Computed values

monoclinic AlB₁₂C₂ in Cm | r2SCAN shifted to the HSE06 gap | refractive index at long wavelengths: 3.68 | electronic permittivity: 13.5 | refractive index at 589 nm: 2.46 | birefringence at long wavelengths: 0.195 | birefringence at 589 nm: 0.707 | onset of direct absorption at 1 per μm: 1.07 eV
SrGaSbO in P63mc, (11-20) surface, ending in SrGaSbO over SrGaSbO | DFT (r2SCAN) | outer atoms move out from slab middle (Sr): -0.16 Å | outer atoms move out from slab middle (Ga): -0.53 Å | outer atoms move out from slab middle (Sb): 0.39 Å | outer atoms move out from slab middle (O): -0.60 Å
C7H4N2O2Se in P21 | r2SCAN+rVV10 shifted to the HSE06 gap | onset of direct absorption at 1 per μm: 2.96 eV | calculated onset above band gap: 0.00 eV | onset of direct absorption at 10 per μm: 3.05 eV | direct absorption at 589 nm: 0.00 per μm | efficiency of an ideal solar cell 0.5 μm thick by direct absorption: 5.0 %
orange HgI₂ in P4₂/nmc | r2SCAN+rVV10 | volume: 40.2 Å³ per atom; vs experiment: volume = 39.67 Å³/atom (200 K, diffraction)
In6Al2P7Sb in R3m, Pb substituting for In (site 2 of 6), 1 in 18 | DFT (LDA) (remark: doubtful: it includes the strain energy of another functional's geometry) | substitution energy: 1.60 eV
tetragonal copper manganese selenide Cu₃MnSe₄ in I-42m | DFT (r2SCAN) | mean Bader charge (Cu): 0.51 e | mean Bader charge (Mn): 1.10 e | mean Bader charge (Se): -0.65 e
amorphous TiO2, Sn on Ti's site | hybrid DFT (HSE06) (remark: this method missed its lab check; a learned potential made the glass; only 2 of 6 sites gave a value) | standard deviation over sites of the vertical level above valence band (charge -2 to -1): 0.55 eV
monoclinic barium titanium fluoride BaTi₂F₁₀ in C2/c, Hᵢ defect, in the growth that favours it most | r2SCAN with HSE06 band edges | formation energy with Fermi level in mid gap: -0.66 eV